Computed values

Formula  Space group  Theory  Isotropic shear modulus [GPa]  Isotropic Young's modulus [GPa]  Isotropic Poisson's ratio  Elastic constant C11 [GPa]  Elastic constant C12 [GPa]  Elastic constant C13 [GPa]  expt.
rhombohedral elemental antimony  R-3m  r²SCAN+D3  29.3  70.6  0.205  105  25.3  22.7  shear modulus 20 GPa (trigonal), Young's modulus 77.9 GPa (298 K), Poisson's ratio 0.33 (rhombohedral, polycrystal, derived from measured elastic moduli), C11 99.4 GPa (295 K, quoted from Pace et al.), C12 30.9 GPa (single crystal, 298 K), C13 26.4 GPa (single crystal, ultrasonic pulse echo)